compound  symmetry  system  measured  theory  remark  result
hexagonal PtS$_2$ (platinum(IV) sulfide)  P6$_3$mc  -  -  HSE06  -  computed smallest direct gap 1.904 eV
monoclinic Cs$_2$SiSe$_2$S  C2/m  -  -  r²SCAN+rVV10 shifted to the HSE06 gap  -  static refractive index n(0) 1.97; electronic dielectric constant 3.88; real part of the complex refractive index at 589 nm 2.04; double refraction at long wavelengths 0.133; Δn(589 nm) 0.165; Abbe's number 20
CaLa2Pt4Ge3  P-4m2  -  -  r2SCAN  -  ν 0.41; theoretical density 10.5 g cm⁻³; bulk modulus B 105 GPa; speed of longitudinal sound waves 3.53 km/s
monoclinic Mg$_3$Au$_2$Ga$_4$  C2/m  -  -  r2SCAN  -  interband contribution to ε$_2$ at 3 eV 15; interband contribution to ε$_2$ at 5 eV 3.5
amorphous W80Ni20  -  -  -  r2SCAN  a learned potential made the glass; some cells are partly ordered  mass per unit volume 17.4 g cm⁻³
In2AlP2As  P3m1  -4.5% biaxial strain in the (0001) plane, other dimensions held  -  HSE06  -  computed smallest direct gap 2.149 eV
monoclinic Cs$_2$Ge$_2$S$_5$  C2/c  -  -  r²SCAN+rVV10  -  mean on-site interatomic force constant (IFC) for Cs 28 N/m; mean on-site interatomic force constant (IFC) for Ge 272 N/m; mean on-site interatomic force constant (IFC) for S 134 N/m
triclinic C$_9$H$_5$N  P$\bar{1}$  at 1 GPa  C9H5N (P-1) at ambient pressure: volume = 11.57 Å³/atom (173 K, diffraction)  r²SCAN+D3(BJ)  -  volume 10.0 Å³ per atom
monoclinic TeO$_3$ (tellurium trioxide)  C2/m  -  -  r²SCAN+rVV10 and r²SCAN  -  electron polaron coupling constant α 1.24; binding energy of the electron polaron 95 meV; electron polaron mass 0.57 m_e; Frohlich coupling strength for holes 3.54; hole polaron binding energy 281 meV; effective mass of the hole polaron 8.7 m_e
rhombohedral Fr$_4$ZnAs$_2$  R$\bar{3}$m  -  -  HISS+SOC  -  minimum optical phonon frequency ω$_{min}$ at the Γ point (imaginary modes negative) 23.39 1/cm
orthorhombic TaNiZn  Pmma  -  -  r2SCAN  -  electronic density of states at the Fermi level N(E$_F$) 0.44 per eV per atom
rhombohedral GaAsTe$_2$  R$\bar{3}$m  -  -  PET-OMat-S (machine-learned potential)  -  minimum optical phonon frequency ω$_{min}$ at the Γ point (imaginary modes negative) -45.27 1/cm